[LDA] cubic AlP (space group F-43m), using the AlAs cell parameters: theoretical minimum direct band gap = 2.300 eV [experiment: unstrained AlP (F-43m): smallest direct gap = 3.6 eV (298 K, at zone centre)]
[PBEsol] GaAl2P2As (space group P3m1), on the lattice of InAl2P2As: theoretical minimum direct band gap = 1.173 eV
[HSE06@PBE] alpha-Ga2O3, ε = +2% along [0001], all other strain components zero: theoretical minimum direct band gap = 4.340 eV [experiment: unstrained Ga2O3 (α (corundum), R-3c): smallest direct gap = 5.3 eV]
[LDA] rhombohedral ScYN2 (space group R3m): theoretical minimum direct band gap = 2.128 eV
[HSE06@PBE] cubic K2TaBiO6 (space group Fm-3m), using the K2TaNbO6 cell parameters: theoretical minimum direct band gap = 3.217 eV
[LDA] CdP2O6 (space group P-31m): theoretical minimum direct band gap = 4.925 eV
[B3LYP] Al3As2Sb (space group I-4m2): theoretical minimum direct band gap = 2.453 eV
[revPBE] cubic Li2S (space group Fm-3m), using the Li2Se cell parameters: theoretical minimum direct band gap = 3.470 eV
[GW (G₀W₀@PBE)] trigonal CaBe2P2 (space group P-3m1): theoretical minimum direct band gap = 2.514 eV
[PBE0@PBE] α-BeSO4: theoretical minimum direct band gap = 10.02 eV
[PBEsol] antifluorite Sr2Si: theoretical minimum direct band gap = 0.242 eV
[PBE] monoclinic ordered In0.5Ga1.5O3 (space group Cm), at p = 6 GPa: theoretical minimum direct band gap = 2.073 eV [experiment: In0.5Ga1.5O3 (alloy, monoclinic beta-Ga2O3 type (dominant), C2/m): band gap = 4.55 eV (film)]
[GLLB-SC] rhombohedral ordered Sc0.5Ga0.5N (space group R-3m), -0.5% (0001) biaxial strain: theoretical minimum direct band gap = 4.049 eV
[HSE06] LaYSc2O6 (space group Cm), +1.5% uniaxial strain along [100]: theoretical minimum direct band gap = 4.993 eV
[HSE06@PBE] rhombohedral B2AsSb (space group R3m), ε = +1.5% along [0001], all other strain components zero: theoretical minimum direct band gap = 2.195 eV
[AM05] Zn6SSe4Te (space group P3m1): theoretical minimum direct band gap = 0.381 eV
[PBE+D3(BJ)] InGaSSe (space group R3m), sheet, 2 layers: theoretical minimum direct band gap = 1.272 eV
[HSE06@PBE] trigonal ordered Mg0.25Cd0.25Zn0.5Te (space group P3m1): theoretical minimum direct band gap = 1.771 eV
[B3LYP] rhombohedral ordered ScGa0.5Al0.5S3 (space group R3), [0001] axis strained uniaxially by +1%: theoretical minimum direct band gap = 3.245 eV
[GW (G₀W₀@PBEsol)] sellaite (MgF2), at p = 10 GPa: theoretical minimum direct band gap = 12.07 eV [experiment: MgF2 (P42/mnm) at ambient pressure: band gap = 12.4 eV (reflectance)]
[HSE06@PBE] cristobalite-like GeSe2 (space group I-42d): theoretical minimum direct band gap = 2.521 eV [experiment: GeSe2 (P21/c): band gap = 2.5 eV (crystalline)]
[HSE06@PBE] rhombohedral CdCl2 (space group R-3m): theoretical minimum direct band gap = 4.962 eV [experiment: band gap = 6.4 eV (single crystal, near-normal-incidence reflectance)]
[HSE06@PBE] trigonal CaBe2Sb2 (space group P-3m1): theoretical minimum direct band gap = 1.789 eV
[MS2] cubic BAs, at p = 8 GPa: theoretical minimum direct band gap = 3.984 eV [experiment: BAs (F-43m) at ambient pressure: smallest direct gap = 4.12 eV (298 K, ellipsometry)]